Simulation summary

| formula | space group | system | functional | remark | result | experiment |
|---|---|---|---|---|---|---|
| ordered Mg$_{0.8}$Zn$_{0.2}$Se | R3m | Mg vacancy (VMg), position 3a, x/a = 0, y/b = 0, z/c = 0.4 | r2SCAN+rVV10 with HSE06 band edges | - | charge-state transition level (-/2-) referenced to the VBM 1.83 eV; charge-state transition level (-/2-) under the CBM 1.21 eV | - |
| Ba2Ca2Zn2AsPBi2 | Cm | at 3 GPa | r2SCAN | - | volume 27.7 Å³/atom | - |
| glassy Si$_{0.9}$Mg$_{0.1}$O$_{1.9}$ | - | - | r2SCAN+rVV10 | a learned potential made the glass | average BEC of Mg 1.97 e; average BEC of O -1.63 e; average BEC of Si 3.22 e | - |
| Al$_{2}$SiS | I$\bar{4}$2d | - | r2SCAN + SOC | - | ratio of a-axis electrical conductivity to relaxation time at 900 K without doping 0.0021 ×10¹⁸ per Ω m s; ratio of c-axis electrical conductivity to relaxation time at 900 K without doping 0.0024 ×10¹⁸ per Ω m s | - |
| Dy$_{3}$NS$_{3}$ | Pnma | - | HSE06 | - | ion-clamped dielectric constant 6.09; refractive index (RI) 2.47; birefringence magnitude 0.041; reflectivity below the band gap 0.179; electronic polarizability 22.0 Å³ per formula unit | - |
| Fm-3m ThN(100) on C2/m Ni3Sn4(100) | - | - | r2SCAN+rVV10 | - | minimum atom–atom distance between film and substrate 1.90 Å | - |
| half-Heusler TiCoSb | F$\bar{4}$3m | - | r2SCANh | - | bulk elastic modulus 162 GPa | - |
| wolframite InTaO$_{4}$ | P2/c | -1% (001) biaxial strain | HSE06 | - | volume 11.9 Å³/atom | unstrained InTaO4 (P2/c): volume = 11.98 Å³/atom (diffraction) |